First-principles data

crystal, space group, case, method, remark, result, expt.
TaGeSi, "I4mm, No. 107", -, revPBE, -, DOS near E_F (about ±0.2 eV) 0.272 states/eV per atom; Fermi-surface average of v_F 7.787 10⁵ m/s, -
Ti2SnGeO8, "Immm, No. 71", -, MACE-MPA-0 (machine-learned potential), -, volume 11 Å3/atom, -
CdBrCl, "I4/m, No. 87", -, r2SCAN+rVV10, -, density ρ 4.24 g/cm³; decomposition energy (negative if stable) 28 meV atom⁻¹; crystal binding energy relative to isolated atoms 2.59 eV atom⁻¹, -
barium tellurite (BaTeO3), "R3m, No. 160", -, r2SCAN+rVV10, -, density ρ 6.11 g/cm³; decomposition energy (negative if stable) 97 meV atom⁻¹; crystal binding energy relative to isolated atoms 4.71 eV atom⁻¹, -
cubic zinc sulphide, -, -0.8% strain applied along the [111] axis, Stillinger-Weber (force field), -, "elastic strain energy 0.265 meV atom⁻¹; uniaxial stress (+ tensile, − compressive) -0.448 GPa", -
cobalt metagermanate (CoGeO3), "R-3, No. 148", "double counting: following, kelvin: 600", "PBEsol+DMFT at 600 K, paramagnetic", -, "DMFT band gap in the paramagnetic phase 3.8 eV; DMFT long-time local moment along one axis in the paramagnetic state, maximum over sites 2.9 μ_B; maximum instantaneous local moment along a single axis (DMFT) 2.90 μ_B", -
trirutile LiNbWO6, -, -, GGA-PBE, -, formation energy per atom -2.4 eV atom⁻¹, -
BaCaZr2O6, "Amm2, No. 38", -, HSE06@PBE, -, computed band gap 5.2 eV, -
6H-silicon carbide, -, -, EDIP (force field), -, volume 10 Å3/atom, "volume 10.36 Å³/atom (6-layer polytype, diffraction)"
AlBAs2, P-4m2, -, HSE06@PBE, -, "computed direct gap E_g,dir 1.385 eV", -
BaHfTeSe2, Pnma, -, r²SCAN, -, ε_inf 10.58, -
molybdenum diselenide (MoSe2), -, "atomically thin sheet, parallel bilayer, Se-on-Se stacking", LDA, -, binding energy per unit area between the two layers 0.109 J/m2, -
tetragonal PTO, "P4mm, No. 99", -, GW (G0W0 from PBEsol), -, computed band gap 3.6 eV, -
TlCrO2, "R-3m, No. 166", -, r2SCAN+U+rVV10, -, maximum local magnetic moment 2.47 μ_B; net magnetization 0.66 T; magnitude of the spin polarisation of the Fermi-level density of states 71 %; min(E_non-FM) − E_FM 5.1 meV per magnetic atom, -
MgAg2Sn, Fm-3m, -, GGA-PBE, -, density ρ 7.37 g/cm³; decomposition energy (negative if stable) 59 meV atom⁻¹; crystal binding energy relative to isolated atoms 2.52 eV atom⁻¹; D(E_F) 0.36 per eV per atom, -
HfSiO4, F-43m, -1.2% uniaxial strain along [111], GGA-PBEsol, -, total (electronic + ionic) dielectric constant 4, unstrained HfSiO4 (amorphous): static permittivity 11
LiCuTa2S4, "Pnnm, No. 58", -, r2SCAN+rVV10, -, volume 15 Å3/atom, -
YSn3Sb4, "Pm-3m, No. 221", -, GGA-PBEsol, -, net magnetization 0.0 μB/atom, -
β-Cu2HgI4, I-42m, -, HSE06+D3, -, computed E_g (direct) 1.86 eV; density ρ 6.39 g/cm³; decomposition energy (negative if stable) -2 meV atom⁻¹, "density 6.116 g/cm³ (tetragonal (red)); Cu2HgI4 (I-42m): band gap 1.96 eV (film, optical measurement)"
Th3Tl5, "Cmcm, No. 63", under biaxial strain of +1% in the (001) plane, GGA-PBEsol, -, DOS near E_F (about ±0.4 eV) 0.623 states/eV per atom; elastic strain energy 2.199 meV atom⁻¹; ⟨σ_∥⟩ (tension positive) 1.257 GPa, -
NaY2InS4, "P2/m, No. 10", -, r2SCAN+rVV10, -, net magnetization 0.0 μB/atom, -
In2AlAs3, "Imm2, No. 44", lattice parameters set to In2AlP3 values, revTPSS, doubtful, m_e* 0.08 m₀, -
NH6Ga, "R3m, No. 160", -, "a learned potential, on a structure that the potential relaxed and DFT didn't", -, "MLIP-relaxed volume (no DFT relaxation) 9.77 Å3/atom; MLIP formation energy (MLIP-relaxed structure, no DFT relaxation) -0.136 eV atom⁻¹; machine-learned force field energy above the hull of competing phases (MLFF-optimised geometry, not optimised by DFT) 45 meV atom⁻¹", -
Pt2B, "P-3m1, No. 164", -, r2SCAN+rVV10, -, "highest Drude plasma frequency along any direction 7.26 eV; plasma frequency anisotropy (ω_p,max − ω_p,min) 0.41 eV", -